Simulation summary

Compound	Symmetry	Case	measured	Functional	Remark	Result
Sc3Mg12Zr	P4/mmm, No. 123	-	-	r²SCAN	-	nearest neighbours (Mg–Mg) 3.08 Å; nearest neighbours (Mg–Zr) 3.08 Å; nearest neighbours (Sc–Mg) 3.08 Å
BaMn3S4	P2/c, No. 13	-	-	r²SCAN	-	largest atomic moment 4.02 μB; magnetisation 0.00 T
AgGaSe2 (110) [I-42d] with a MgSiAs2 (110) [I-42d] overlayer, fit 2	-	-	-	r2SCAN+rVV10 with HSE06 band edges	this method missed its lab check	valence offset (film less substrate) 0.20 eV; conduction offset (film less substrate) 0.57 eV
film of HoN (100) [Fm-3m] on MnF2 (110) [P42/mnm]	-	-	-	r2SCAN+rVV10	-	work of separation 0.695 J/m²; shortest distance across 2.34 Å; interface dipole -0.0536 eV
SiCl4	I-43m, No. 217	-	-	HSE06+BSE	-	binding energy of the lowest direct exciton 3.085 eV; energy of the lowest bright exciton 5.437 eV; refractive index at 589 nm with excitons 1.619
PrSn3	Pm-3m, No. 221	-	-	r²SCAN	-	phonon energy below which half of the resistivity at 77 K lies 6.1 meV
Ca2YGa4	Immm, No. 71	-	-	r²SCAN	-	bulk modulus 53 GPa
film of YRh2 (100) [Fd-3m] on SiO2 (100) [I-42d]	-	-	-	r2SCAN+rVV10	-	shortest distance across 2.17 Å
MgNiAs2O7	P21/c, No. 14	-	-	r2SCAN+U	-	electron mass (at 9° from the normal to the ab plane) 0.45 m_e; electron mass (across that direction) 0.49 m_e
YZrTi2P2	I4mm, No. 107	-	-	r²SCAN	without LO-TO splitting	top optical phonon 346 cm-1
Rb2Pu2Br7	Cmmm, No. 65	-	-	r2SCAN+U	-	electrons per atom (filled shells, Rb 4p) 6.0; band centre from the Fermi level (filled shells, Rb 4p) -12.47 eV; electrons per atom (filled shells, Pu 6d) 1.5; electrons per atom (filled shells, Pu 5f) 5.6; band centre from the Fermi level (filled shells, Pu 5f) -1.39 eV; electrons per atom (filled shells, Br 4p) 5.5
Cu9Zn2Ge	P4/mmm	-	-	MS0	-	volume 12 Å³/atom
BaPt4As6	C2/c, No. 15	mobile holes (h⁺)	-	r2SCAN with spin–orbit coupling	The undoped crystal's own electrons and holes change the coefficient by 10 μV/K or more up to 10¹⁸ per cm³ at 600 K and up to 10¹⁹ at 900 K, and the second set's often at heavier doping and lower temperature too. Those values, of which some even have their sign reversed, hang on the gap, and on giving electrons and holes the same relaxation time. r2SCAN usually makes a gap too narrow. HSE06 gives these bands a gap of 0.64 eV	Seebeck coefficient at 600 K (doping 1e+18 per cm³) 259 μV/K; Seebeck coefficient at 600 K (doping 1e+19 per cm³) 400 μV/K; Seebeck coefficient at 600 K (doping 1e+20 per cm³) 225 μV/K; Seebeck coefficient at 600 K (doping 1e+21 per cm³) 75 μV/K
K2Cu2IrO6	R-3m	-	-	r2SCAN+U	-	field gradient's asymmetry (O) 0.17; quadrupole coupling size (O) 4.58 MHz; highest NQR line (O) 1.37 MHz
RbH	Pm-3m	-	RbH (Fm-3m): band gap 4.91 eV (powder, optical transmission)	HSE06	-	calculated band gap 3.3 eV
BaTe	P63/mmc, No. 194	-	-	r2SCAN+rVV10 shifted to the HSE06 gap	-	calculated onset above band gap 0.35 eV; onset of direct absorption at 10 per μm 2.97 eV; direct absorption at 589 nm 0.00 per μm; efficiency of an ideal solar cell 0.5 μm thick by direct absorption 7.3 %
beta-GaS	P63/mmc, No. 194	-	bulk modulus 37 GPa	vdW-DF2	-	bulk modulus 28 GPa
ScHf4Zn5	P4/mmm	-	-	r²SCAN	-	volume 18 Å³/atom
Sr3P2	P-3m1, No. 164	-	-	r2SCAN+rVV10	-	electron density of states mass 0.79 m_e; effective density of conduction states at 300 K 1.8e+19 per cm³; distance to the next conduction band 1.52 eV; hole mass 0.56 m_e; hole density of states mass 0.85 m_e; effective density of valence states at 300 K 2e+19 per cm³
Ba4LaSe5	I4/mmm	-	-	r2SCAN+rVV10	metallic, and in good metals electrons carry most of the heat	bulk over shear modulus 1.79; longitudinal sound speed 3.90 km/s; transverse sound speed 2.21 km/s; mean sound speed 2.45 km/s; Debye temperature 225 K; minimum lattice thermal conductivity 0.44 W/(m K)
Co2Pd3	R-3m, No. 166	-	-	r²SCAN	-	net moment 1.0 μB/atom
VNi2Al3	P4/mmm	-	-	HSE06	-	calculated band gap 0.0 eV
Mo5B2P	I4/mcm, No. 140	-	-	r²SCAN	-	mean on site force constant (Mo) 211 N/m; mean on site force constant (B) 182 N/m; mean on site force constant (P) 190 N/m
AcTcO4Br	C2/m, No. 12	-	-	HSE06	-	sizes of the largest moments within atomic spheres (Tc) 0.42 μB